ZnScCrO$_{4}$ [Imma, #74] by r²SCAN+U → distance to the next valence band of its spin 0.00 eV
La$_{3}$SnO [C2/m, #12] by r²SCAN+rVV10 → colour CIELAB (L*) 74, colour CIELAB (a*) -1, colour CIELAB (b*) 2, colour CIELAB (C*) 2
4H-Ge [P63/mmc], (0001) surface by r²SCAN → surface energy 1.35 J/m² [experiment: Ge (Fd-3m): surface energy = 1.06 J/m² ({111} implied)]
TmTl(110) deposited on InTe(110) by r²SCAN+rVV10 → work of separation 1.47 J/m², shortest distance across 2.93 Å, contact potential -0.641 eV
CdZnTeS [P3m1, #156] by HSE06 → calculated least direct gap 1.47 eV, density 5.14 g/cm³, energy above competing phases 78 meV/atom
LaMg$_{3}$(111) deposited on RuAl$_{2}$(001) by r²SCAN+rVV10 (remark: this method failed a lab check: work of separation) → work of separation 2.45 J/m²
rubidium(I) oxide [R-3m, #166] by PBEsol → elastic constant C33 1.38 GPa, elastic constant C44 0.45 GPa
Hf$_{2}$FeAg [P4/mmm, #123] by r²SCAN → states at the Fermi level per eV per atom of its element (Hf 5d) 0.81, states at the Fermi level per eV per atom of its element (Fe 3d) 0.48, states at the Fermi level per eV per atom of its element (Ag 4d) 0.089
AgBi$_{2}$Se$_{3}$Cl [P2$_{1}$/m, #11] by r²SCAN+rVV10 → mean Bader charge (Ag) 0.40 e, mean Bader charge (Bi) 1.21 e, mean Bader charge (Se) -0.71 e, mean Bader charge (Cl) -0.71 e
Ta$_{5}$B$_{6}$(111) deposited on PbS(100) by r²SCAN+rVV10 (remark: this method failed a lab check: work of separation) → work of separation 1.73 J/m²
C$_{14}$H$_{16}$N$_{10}$O$_{8}$S$_{2}$ [P-1, #2] by r²SCAN+rVV10 → mean Bader charge (C) 0.50 e, mean Bader charge (H) 0.17 e, mean Bader charge (O) -0.86 e, mean Bader charge (N) -0.53 e, mean Bader charge (S) 1.25 e
SrTl [Pm-3m, #221] by r²SCAN → absorption of a small sphere in water (400 to 700 nm) 34 μm²/μm³, absorption of a small sphere in water (700 to 1350 nm) 4.6 μm²/μm³
2H-molybdenum(IV) selenide, Se-on-Mo antisite defect (Se$_\text{Mo}$) by DD-RSH-CAM (remark: further charges may be stable) → transition level above valence band (0/-1) 0.70 eV, transition level below conduction band (0/-1) 0.68 eV
Rb2N2F [C2/m] by HSE06 → calculated band gap 1.32 eV
Ti$_{2}$W$_{8}$Fe$_{5}$ [P4$_{2}$/mnm, #136] by r²SCAN → shear modulus 113 GPa, Young's modulus 291 GPa
CeRh3B2 [P6/mmm] by r²SCAN → shear modulus 106 GPa, Young's modulus 274 GPa, Poisson ratio 0.29, density 9.78 g/cm³, hydrostatic bulk modulus 220 GPa, universal anisotropy index 0.52
double perovskite Sr$_{2}$LuIrO$_{6}$ by HSE06 → calculated band gap 0.81 eV
Ag$_{2}$HgO$_{2}$ [P4$_{3}$2$_{1}$2, #96] by HSE06 → volume 17.3 Å³ per atom [experiment: volume = 16.05 Å³/atom (diffraction)]
PbAlPuO$_{6}$ [P-31c, #163] by r²SCAN → distance to the next valence band of its spin 0.07 eV
Na3MnH6 [R-3] by PBEsol (remark: without LO-TO splitting) → highest zone-center phonon frequency 1802 cm⁻¹
Ta$_{4}$Nb$_{5}$ [I4/mmm, #139] by PBEsol → formation energy 0.00 eV per atom
TiFeAs [P-62m] by PBEsol+DMFT at 600 K with a fixed double counting, paramagnetic → paramagnet's gap by DMFT 0.0 eV, mass enhancement by DMFT 2.84, electronic heat capacity coefficient γ by DMFT, per formula unit 45.2 mJ/(mol K²), largest instantaneous local moment along one axis by DMFT 1.99 μB, paramagnet's largest lasting local moment along one axis by DMFT 1.16 μB
BeSnP$_{2}$ [I-42d, #122], neutral Sn vacancy defect (Vac$_\text{Sn}$), tin-rich environment by r²SCAN (remark: ends as P on Sn's site beside a vacancy of P) → formation energy 2.27 eV
LaMg3Ru [P21/m] by r²SCAN → states at the Fermi level 0.57 per eV per atom